Calculated properties

Within r²SCAN, Ag3Mg2P5O16 [P2/c, monoclinic] is found to have a mean atomic volume of 13.1 Å³ per atom.
Within OFR2, strontium orthovanadate [R-3m, rhombohedral] is found to have a mean atomic volume of 13.9 Å³ per atom. As measured, it has a volume of 14.10 Å³/atom (diffraction).